Calculated properties

r²SCAN+U predicts that V3MgO4 (space group R3m) has a largest local moment of 2.16 Bohr magnetons, a spontaneous magnetization of 0.00 T and an E(lowest non-FM order) − E(FM) of -426.4 meV per magnetic atom.
r²SCAN+U gives potassium manganese trichloride (space group P4/mbm) a largest local moment of 4.47 Bohr magnetons, a spontaneous magnetization of 0.00 T and an E(lowest non-FM order) − E(FM) of -35 meV per magnetic atom. Experiment gives KMnCl3 (α, Pnma) an ordered moment of 4.6 μB (for Mn).
PBE predicts that Sr3VO4F (space group I4/mcm) has a largest local moment of 1.27 Bohr magnetons, a spontaneous magnetization of 0.17 T, an absolute spin polarisation at the Fermi level of 100 % and an E(lowest non-FM order) − E(FM) of 8 meV per magnetic atom.
r2SCAN predicts that MgGd2SiO6 (space group P2_1/c) has a largest local moment of 6.86 Bohr magnetons, a spontaneous magnetization of 0.00 T and an E(lowest non-FM order) − E(FM) of -2 meV per magnetic atom.
r2SCAN predicts that FeZr3H8 (space group Pm-3m) has a largest local moment of 2.71 Bohr magnetons, a spontaneous magnetization of 0.00 T, an absolute spin polarisation at the Fermi level of 0.0 % and an E(lowest non-FM order) − E(FM) of -32.8 meV per magnetic atom.
r²SCAN+U predicts that CrGe2O6 (space group P4_2/mnm) (remark: the magnetic order is undecided) has a largest local moment of 1.75 Bohr magnetons, a spontaneous magnetization of 0.00 T and an E(lowest non-FM order) − E(FM) of 0.0 meV per magnetic atom.
r²SCAN+U predicts that VSO4 (space group Cmcm) has a largest local moment of 2.27 Bohr magnetons, a spontaneous magnetization of 0.00 T and an E(lowest non-FM order) − E(FM) of -31.1 meV per magnetic atom.
PBE gives AlB2-type manganese diboride (space group P6/mmm) a largest local moment of 2.22 Bohr magnetons, a spontaneous magnetization of 0.00 T, an absolute spin polarisation at the Fermi level of 0.0 % and an E(lowest non-FM order) − E(FM) of -64 meV per magnetic atom. In the lab, MnB2 (P6/mmm) shows an ordered moment of 2.6 μB (powder, for Mn, neutron diffraction) and a saturation moment per atom of 0.0633 μB (AlB2 type).
r2SCAN gives U10C2S3 (space group P-3m1) (remark: the magnetic order is undecided) a largest local moment of 0.19 Bohr magnetons, a spontaneous magnetization of 0.05 T, an absolute spin polarisation at the Fermi level of 5 % and an E(lowest non-FM order) − E(FM) of 1 meV per magnetic atom.
r2SCAN predicts that VOsO4 (space group I4_1md) has a largest local moment of 0.69 Bohr magnetons, a spontaneous magnetization of 0.00 T and an E(lowest non-FM order) − E(FM) of -12 meV per magnetic atom.
r2SCAN predicts that Tc2Os2Sr3O12 (space group C2) has a largest local moment of 1.30 Bohr magnetons and a spontaneous magnetization of 0.00 T.
r2SCAN predicts that Ta3Co5B2 (space group P4/mbm) has a largest local moment of 1.20 Bohr magnetons and an absolute spin polarisation at the Fermi level of 95 %.
r²SCAN+rVV10 gives CrSrC3I4 (space group C2/m) a largest local moment of 3.76 Bohr magnetons, a spontaneous magnetization of 0.00 T and an E(lowest non-FM order) − E(FM) of -4 meV per magnetic atom.
r2SCAN predicts that Zr5Mn2N8 (space group I4/mmm) has a largest local moment of 3.74 Bohr magnetons, a spontaneous magnetization of 0.52 T, an absolute spin polarisation at the Fermi level of 21 % and an E(lowest non-FM order) − E(FM) of 103.9 meV per magnetic atom.
r²SCAN+rVV10 predicts that CsVS2 (space group Immm) has a largest local moment of 1.27 Bohr magnetons, a spontaneous magnetization of 0.00 T and an E(lowest non-FM order) − E(FM) of -73.3 meV per magnetic atom.
r2SCAN predicts that manganese monoxide (space group Pbca) has a largest local moment of 3.85 Bohr magnetons, a spontaneous magnetization of 0.00 T and an E(lowest non-FM order) − E(FM) of -209 meV per magnetic atom. In experiments on MnO (phase not stated), the ordered moment is 4.58 μB (for Mn, type-II antiferromagnetic phase).
r²SCAN+rVV10 gives Nb2Cs3Cl9 (space group P6_3/mmc) (remark: the magnetic order is undecided) a largest local moment of 0.55 Bohr magnetons.
HSE06 predicts that MnLa3PO3Te (space group P4/nmm) has a largest local moment of 4.09 Bohr magnetons, a spontaneous magnetization of 0.00 T and an E(lowest non-FM order) − E(FM) of -426 meV per magnetic atom.
r2SCAN gives Cr3GaS6 (space group Imm2) a largest local moment of 2.73 Bohr magnetons, a spontaneous magnetization of 0.00 T and an E(lowest non-FM order) − E(FM) of -4 meV per magnetic atom.
r2SCAN predicts that CuMgC2O6 (space group P-1) has a largest local moment of 0.71 Bohr magnetons, a spontaneous magnetization of 0.12 T and an E(lowest non-FM order) − E(FM) of 0.0 meV per magnetic atom.
r2SCAN gives CoO2 (space group Pnma) a largest local moment of 0.62 Bohr magnetons, a spontaneous magnetization of 0.00 T, an absolute spin polarisation at the Fermi level of 0.0 % and an E(lowest non-FM order) − E(FM) of -12 meV per magnetic atom.
r2SCAN predicts that CoMgO3 (space group R-3) has a largest local moment of 0.76 Bohr magnetons, a spontaneous magnetization of 0.00 T and an E(lowest non-FM order) − E(FM) of -10 meV per magnetic atom.
r2SCAN gives FeIr3 (space group Pm-3m) a largest local moment of 3.21 Bohr magnetons, a spontaneous magnetization of 0.00 T, an absolute spin polarisation at the Fermi level of 0.0 % and an E(lowest non-FM order) − E(FM) of -53 meV per magnetic atom.
r2SCAN predicts that MnCoK2S4 (space group C222) has a largest local moment of 3.39 Bohr magnetons, a spontaneous magnetization of 0.00 T, an absolute spin polarisation at the Fermi level of 99 % and an E(lowest non-FM order) − E(FM) of -300 meV per magnetic atom.